| formula | symmetry | system | measured | theory | average volume per atom [Å^3/atom] |
|---|---|---|---|---|---|
| intermetallic AuPd$_2$In | I4/mmm | - | - | PET-OMAD-S (machine-learned potential) | 16.2 |
| Ag2Ga2Te3Se | C2 | - | - | HSE06+D3 | 27.8 |
| PdCuAsO | P4/nmm | - | - | PBEsol | 16.3 |
| Ti$_{0.5}$V$_{0.5}$B$_2$ | P6/mmm | disordered solid solution | - | r²SCAN | 8.1 |
| intermetallic ZrTiPd | Cmcm | - | - | optB88-vdW | 18.2 |
| CaPd$_4$As$_2$ (calcium palladium arsenide) | P4$_2$/mnm | - | - | r²SCAN | 17.3 |
| intermetallic Y$_6$Co$_2$Ru | Immm | - | - | r²SCAN | 23.7 |
| La2O3 | Pbcn | - | La2O3 (Ia-3): volume 18.62 Å³/atom (diffraction) | r2SCAN+D3(BJ)+SOC | 17.1 |
| La$_4$AsP$_2$Te | P2/m | - | - | r2SCAN+rVV10 | 29.5 |
| KIBr2 | R-3m | - | - | PBEsol | 35.0 |
| GaAlNAs | P3m1 | under 6 GPa | - | LDA+SOC | 15.3 |
| intermetallic Ca$_8$Co | Fm-3m | - | - | SG4 | 37.0 |
| Al$_4$AsSb$_3$ | P3m1 | under uniaxial strain of +3% in the [0001] direction | - | PET-OMat-S (machine-learned potential) | 29.1 |
| intermetallic Sr$_2$PdCu | P6$_3$/mmc | - | - | r2SCAN+rVV10 | 31.7 |
| In34GaBi33O | P1 | - | - | r²SCAN | 31.3 |
| alpha2-trititanium aluminide | - | - | volume 16.72 Å³/atom (300 K, diffraction) | HSE06 | 16.4 |